Calculated properties

According to r²SCAN+U, F8Mn2Si [C2/m] has a mean atomic spin moment of manganese including its induced spin density of 5 μB. At the r²SCAN+D3(BJ) level, a 2D form of SSe5Sn2Zr [Cm] (layer count 1) shows a surface ionization potential of 6.2 eV. At the DFT (r2SCAN) level, Am2O5Ra3Te [Pmmm] shows an effective hole mass parallel to b of 3.4 m_0. At the r²SCAN+rVV10 level, the (10-10) facet of ordered Ba1.5Sr1.5SbN [P63/mmc] (remark: may be polar) shows a γ_surf of 0.8 J m-2. According to r²SCAN+rVV10, r-BN [R3m] has a vibrational free energy F_vib at T = 50 K of 156 meV per atom, a vibrational free energy F_vib at T = 100 K of 156 meV per atom, a vibrational free energy F_vib at T = 200 K of 153 meV per atom, a vibrational free energy F_vib at T = 298 K of 148 meV per atom, a vibrational free energy F_vib at T = 600 K of 110 meV per atom and a vibrational free energy F_vib at T = 1000 K of 19 meV per atom. At the hybrid DFT (HSE06) level, a Ga–Si defect pair (Ga_{Al}–Si_{Al}) in AlN shows a (1+/1-) CTL above the VBM of 5.42 eV and a (1+/1-) CTL below the CBM of 0.18 eV. At the hybrid DFT (HSE06) level, AsAuSi [C2] shows a calculated band gap of 0.8 eV. At the DFT (PBEsol) level, L10 FePt [P4/mmm] (at 3 GPa) shows a DOS near E_F (about ±0.2 eV) of 0.634 states/eV per atom, an average Fermi velocity of 5.199 10⁵ m/s, a spin polarization around the Fermi energy of -32.23 % and a maximum spin magnetic moment on a single atom of 2.869 μB. As measured, FePt (P4/mmm) has an ordered moment of 2.8 μB (for Fe, by neutron diffraction, on a bulk sample). At the N12-SX level, the (11-20) facet of ordered In0.25Al0.75P0.5Sb0.5 [R3m] (8.4 Å thick) shows a calculated band gap of 1.6 eV. At the r²SCAN shifted to the HSE06 gap + SOC level, CuHgPaTe3 [P21/m] shows a static refractive index n(0) of 3.49, a high-frequency dielectric constant of 12.2, an optical constant n at 589 nm of 3.61, an optical birefringence (λ → ∞) of 0.463, a Δn(589 nm) of 0.400 and a direct-transition absorption onset at α = 1 × 10⁴ cm⁻¹ of 0.86 eV. According to r²SCAN+rVV10, CsS4SrV [P21/m] has a mean atoms-in-molecules (AIM) charge on Cs of 0.84 e, a mean atoms-in-molecules (AIM) charge on Sr of 1.56 e, a mean atoms-in-molecules (AIM) charge on V of 1.60 e and a mean atoms-in-molecules (AIM) charge on S of -1.00 e. According to DFT (r2SCAN), FeRu6Al5 [Cmmm] has an enthalpy of formation of -0.6 eV per atom.